Simulation summary

compound & symmetry & method & heat capacity C$_v$ at 50 K [J/(mol K)] & heat capacity C$_v$ at 100 K [J/(mol K)] & heat capacity C$_v$ at 200 K [J/(mol K)] & heat capacity C$_v$ at 298 K [J/(mol K)] & heat capacity C$_v$ at 600 K [J/(mol K)] & heat capacity C$_v$ at 1000 K [J/(mol K)] & lab value \\
\hline
spinel CdRh$_2$O$_4$ & - & r²SCAN & 18.9 & 48.3 & 99.4 & 130.2 & 161.0 & 169.4 & - \\
Ag3SbTe4 & Pmn21 & r2SCAN+rVV10 & 112.8 & 165.6 & 189.6 & 195.2 & 198.4 & 199.2 & - \\
Rb$_2$CoS$_2$ & Ibam, No. 72 & r2SCAN+rVV10 & 51.5 & 87.0 & 111.5 & 118.0 & 123.0 & 124.0 & - \\
CrOSe & C2/m, No. 12 & r²SCAN & 10.8 & 29.4 & 52.8 & 62.7 & 71.4 & 73.5 & - \\
CuZnPtO4 & Imma & r²SCAN & 19.6 & 53.2 & 103.6 & 132.3 & 161.7 & 169.4 & - \\
Nb3Sb2Te5 & I-43m & r²SCAN & 76 & 169 & 224 & 237 & 246 & 248 & - \\
SrBiF7 & P21/m & r²SCAN & 48.6 & 101.7 & 164.7 & 191.7 & 215.1 & 221.4 & - \\
KCoO$_2$ & P4/nmm, No. 129 & r2SCAN+U & 15.2 & 40.4 & 69.2 & 82.0 & 94.4 & 97.6 & - \\
Tb3NS3 & Pnma & r²SCAN & 44.1 & 94.5 & 139.3 & 156.1 & 169.4 & 172.9 & - \\
K2HgO2 & I4/mmm & r²SCAN & 41.0 & 76.0 & 101.5 & 111.5 & 120.5 & 123.0 & - \\
AgHg$_2$InTe$_4$ & I$\bar{4}$2m, No. 121 & r2SCAN+rVV10 & 114.4 & 167.2 & 190.4 & 195.2 & 198.4 & 199.2 & - \\
B-type holmium oxide (Ho2O3) & - & r²SCAN & 21.0 & 47.5 & 83.5 & 101.5 & 118.0 & 122.0 & Ho2O3 (Ia-3): heat capacity 115 J/(mol K) (298 K) \\
CsScGeS3 & P21/m & r2SCAN+rVV10 & 43.8 & 88.2 & 126.6 & 138.6 & 146.4 & 148.8 & - \\
alpha-Ti & P63/mmc & r²SCAN & 4.8 & 14.0 & 21.2 & 23.1 & 24.5 & 24.8 & heat capacity 25 J/(mol K) (298.15 K, evaluated compilation) \\
Y4Zr3O12 & P-1 & r²SCAN & 44 & 142 & 294 & 370 & 443 & 462 & - \\
RbLuO$_2$ & R$\bar{3}$m, No. 166 & r²SCAN & 23.6 & 47.6 & 75.2 & 86.8 & 96.0 & 98.4 & - \\
Cu$_2$CdGeTe$_3$S & Cm, No. 8 & r2SCAN+rVV10 & 81.6 & 141.6 & 180.0 & 190.4 & 196.8 & 198.4 & - \\
tungsten trioxide (WO3) & P2$_1$/c, No. 14 & r²SCAN & 10.8 & 30.4 & 57.6 & 72.4 & 90.0 & 96.0 & WO3 (α): heat capacity 72.8 J/(mol K) (298 K) \\
ScTi$_2$VO$_6$ & P1, No. 1 & r2SCAN+U & 13 & 59 & 145 & 189 & 232 & 243 & - \\
Sr3CdPtO6 & R-3c & r²SCAN & 47 & 116 & 194 & 229 & 261 & 270 & - \\
CuMgP$_2$O$_7$ & P$\bar{1}$, No. 2 & r²SCAN & 22 & 66 & 135 & 177 & 235 & 258 & - \\
C7H6FNO4 & C2/c & r2SCAN+rVV10 & 44 & 86 & 142 & 190 & 304 & 382 & - \\
WGe2 & Pnma & r²SCAN & 14.1 & 42.3 & 63.9 & 69.6 & 73.5 & 74.4 & - \\
Sr$_3$GeTe$_4$ & Pmn2$_1$, No. 31 & r2SCAN+rVV10 & 110.4 & 167.2 & 190.4 & 195.2 & 198.4 & 199.2 & - \\